How well do first-principles methods describe Nb (Im-3m)?

Young's modulus
- experiment: 103.4 GPa (298 K)
- experiment: 104.9 GPa (bcc)
- experiment: 103 GPa (bcc, 298 K)
- experiment: 100 GPa (bcc, 293 K)
- calculated, revPBE: 77.5 GPa
- calculated, r2SCAN+D3: 72.4 GPa
- calculated, PBE: 78.6 GPa
- calculated, HSE06: 64.04 GPa
- calculated, OFR2: 81.8 GPa
- calculated, LAK: 68.83 GPa
- calculated, AM05: 88.6 GPa
- calculated, vdW-DF-cx: 77 GPa
- calculated, WC: 78.86 GPa
- calculated, r²SCAN: 69 GPa
- calculated, CHGNet 0.3.0 (machine-learned potential): 28.21 GPa
- calculated, HISS: 68.89 GPa
- calculated, PBEsol: 86.57 GPa
- calculated, PET-MAD-S 1.6 (machine-learned potential): 23.01 GPa

C44
- experiment: 28.4 GPa (bcc)
- experiment: 29 GPa (bcc)
- calculated, rVV10: 26.1 GPa
- calculated, PBEsol: 18.26 GPa
- calculated, PBE: 15.63 GPa
- calculated, HSE06: 10.74 GPa
- calculated, revTPSS: 23.2 GPa
- calculated, MACE-MPA-0 (machine-learned potential): -16.71 GPa
- calculated, r2SCAN+rVV10: 13.7 GPa
- calculated, optB86b-vdW: 13.7 GPa
- calculated, r²SCAN: 12.1 GPa
- calculated, HISS: 12.21 GPa
- calculated, PET-OMat-S (machine-learned potential): -7.57 GPa
- calculated, WC: 15.57 GPa
- calculated, vdW-DF2: 12.8 GPa
- calculated, LDA: 10.13 GPa

Longitudinal speed of sound
- experiment: 4.92 km/s (polycrystal, 293 K)
- experiment: 5.06 km/s
- experiment: 4.986 km/s (298 K, quasi-isotropic)
- calculated, LAK: 4.844 km/s
- calculated, vdW-DF3-opt2: 4.95 km/s
- calculated, PET-OMAD-S (machine-learned potential): 4.486 km/s
- calculated, PBEsol: 5.044 km/s
- calculated, r2SCAN+D4: 4.95 km/s
- calculated, LDA: 4.97 km/s
- calculated, MS2: 4.96 km/s
- calculated, PBE: 4.95 km/s
- calculated, RPBE: 4.9 km/s
- calculated, OFR2: 5.02 km/s
- calculated, PET-MAD-S 1.6 (machine-learned potential): 3.72 km/s
- calculated, r²SCAN: 4.93 km/s
- calculated, optB88-vdW: 4.79 km/s
- calculated, BEEF-vdW: 4.96 km/s

C11
- experiment: 247 GPa (single crystal, 300 K)
- experiment: 246.5 GPa (bcc, single crystal, 300 K, adiabatic)
- experiment: 245 GPa (bcc)
- experiment: 245.6 GPa (single crystal, 300 K)
- calculated, LDA: 276 GPa
- calculated, optB86b-vdW: 254 GPa
- calculated, revTPSS: 258 GPa
- calculated, r2SCAN+rVV10: 258 GPa
- calculated, PBE: 244.8 GPa
- calculated, r2SCAN+D4: 256 GPa
- calculated, PBEsol: 265.4 GPa
- calculated, GFN1-xTB (tight binding): 141.3 GPa
- calculated, SevenNet-l3i5 (machine-learned potential): 228.1 GPa
- calculated, r2SCAN+D3: 262 GPa
- calculated, r²SCAN: 253 GPa
- calculated, PET-OMat-S (machine-learned potential): 219.5 GPa
- calculated, HSE06: 258.2 GPa
- calculated, MACE-MPA-0 (machine-learned potential): 233.4 GPa

Lattice constant a
- experiment: 3.3 Å (body-centred cubic, 300 K, X-ray diffraction)
- experiment: 3.302 Å
- experiment: 3.295 Å (bcc (A2))
- calculated, PBE0: 3.301 Å
- calculated, LAK: 3.36 Å
- calculated, PBE: 3.307 Å
- calculated, optB86b-vdW: 3.289 Å
- calculated, r2SCAN0: 3.299 Å
- calculated, PBE+D3: 3.265 Å
- calculated, r²SCAN: 3.302 Å
- calculated, HSE06: 3.296 Å
- calculated, revPBE: 3.323 Å
- calculated, rev-vdW-DF2: 3.291 Å
- calculated, PBEsol: 3.269 Å
- calculated, optB88-vdW: 3.305 Å
- calculated, LDA: 3.246 Å
- calculated, vdW-DF3-opt2: 3.288 Å

Melting point
- experiment: 2468 °C, or 2741 K (bcc, polycrystal, reactor grade, unalloyed)
- experiment: 2750 K (CRC Handbook value)
- experiment: 2469 °C, or 2742 K (bcc)
- calculated, PBEsol: 2639 K

Heat capacity at 300 K
- experiment: 25 J/(mol K) (heat capacity, 293 K)
- calculated, LDA: 25 J/(K mol Nb)
- calculated, r²SCAN: 25.17 J/(K mol Nb)
- calculated, PBEsol: 25.07 J/(K mol Nb)
- calculated, PBE: 25.21 J/(K mol Nb)
- calculated, PET-OMAD-S (machine-learned potential): 24.3 J/(K mol Nb)

Entropy at 300 K
- experiment: 36 J/(mol K) (standard entropy, cubic, 298 K)
- experiment: 36.4 J/(mol K) (standard entropy, bcc, 298.15 K)
- experiment: 36.27 J/(mol K) (standard entropy, 298 K)
- calculated, r²SCAN: 36.42 J/(K mol Nb)
- calculated, LDA: 35.2 J/(K mol Nb)
- calculated, PBEsol: 35.56 J/(K mol Nb)
- calculated, PBE: 36.3 J/(K mol Nb)
- calculated, PET-OMAD-S (machine-learned potential): 37.39 J/(K mol Nb)

Resistivity at 300 K
- experiment: 15.22 μΩ cm (bcc, 273 K)
- experiment: 12.5 μΩ cm (bcc, 273 K)
- experiment: 14.5 μΩ cm (295 K, residual resistivity subtracted)
- calculated, PBEsol: 16.31 μΩ cm
- calculated, r²SCAN: 19.21 μΩ cm

Debye temperature
- experiment: 277 K (low-temperature limit)
- experiment: 275 K (compiled low-temperature limit)
- calculated, RPBE: 226 K
- calculated, rev-vdW-DF2: 206 K
- calculated, r²SCAN: 204 K
- calculated, revTPSS: 251 K
- calculated, r2SCAN+rVV10: 214 K
- calculated, PBE: 227 K
- calculated, LAK: 211 K
- calculated, PBEsol: 239.6 K
- calculated, vdW-DF-cx: 219 K
- calculated, LDA: 194 K
- calculated, r2SCAN+D4: 206 K
- calculated, BEEF-vdW: 233 K
- calculated, CHGNet 0.3.0 (machine-learned potential): 138.1 K
- calculated, revPBE: 225 K